Calculated properties

Crystal & Space group & Case & experiment & Functional & Remark & net spin moment [Bohr magnetons per atom] \\
\hline
Sc₇V₉O₂₄ & P1, no. 1 & - & - & r2SCAN+U & - & 0.45 \\
CdZnF₅ & C2/c, no. 15 & - & - & r2SCAN meta-GGA & - & 0.00 \\
CoCu2 & P21/m & - & - & r2SCAN meta-GGA & not the ground state & 0.01 \\
ilmenite nickel titanium oxide & R3̄, no. 148 & +1.5% uniaxial strain along [1-100] & unstrained NiTiO3 (R-3): saturation moment per atom = 0.446 μB (in a saturating field, 1.5 K, pulsed-field magnetisation) & r2SCAN0 & not the ground state & 0.40 \\
CaUP2 & R-3m & - & - & r2SCAN meta-GGA & - & 0.00 \\
MgPtIrO₆ & P3̄1c, no. 163 & - & - & r2SCAN meta-GGA & - & 0.00 \\
BaAg2F4 & Pnma & - & - & r2SCAN meta-GGA & - & 0.00 \\
MgAl2GeN4 & Pmn21 & - & - & r2SCAN meta-GGA & - & 0.00 \\
AgMg₂InSe₄ & Cm, no. 8 & - & - & r2SCAN meta-GGA & - & 0.00 \\
Sc2WCoOs4B2 & P4/mbm & - & - & DFT (PBEsol) & - & 0.00 \\
Hf₄Fe₃Ni & Pmmm, no. 47 & - & - & r2SCAN meta-GGA & - & 0.23 \\
Lu₂Nb₄Ga₃C₃ & Cmcm, no. 63 & - & - & r2SCAN meta-GGA & - & 0.03 \\
CoNi₃Ge₂ & P4mm, no. 99 & on the lattice of PtNi3Ge2 & - & r2SCAN meta-GGA & - & 0.15 \\
TbPtSb & F-43m & - & - & r2SCAN-L & - & 1.98 \\
LiTi₄O₈ & Cm, no. 8 & - & - & r2SCAN meta-GGA & the magnetic order is undecided & 0.08 \\
La₃Rh₄Ge₄ & I4̄3m, no. 217 & - & - & r2SCAN meta-GGA & - & 0.09 \\
Co₅Cu & P2/m, no. 10 & - & - & TPSS & - & 1.37 \\
Nb₃Mo₅ & P4/mmm, no. 123 & - & - & r2SCAN meta-GGA & - & 0.00 \\
Sr3Ca4Cd4Sb4Te5 & R-3m & - & - & r2SCAN+rVV10 & - & 0.00 \\
Ca₅Ge₃H & I4/mcm, no. 140 & - & - & r2SCAN meta-GGA & - & 0.10 \\
KSrPuBr6 & P-31c & - & - & r2SCAN+U & - & 0.56 \\
FePd₈Pt₂ & C2/m, no. 12 & - & - & r2SCAN meta-GGA & - & 0.60 \\
Cu₆CoF₁₂ & P1̄, no. 2 & - & - & r2SCAN+U & - & 0.05 \\
Li₆CuCl₈ & I4/mmm, no. 139 & - & - & r2SCAN+U & - & 0.00 \\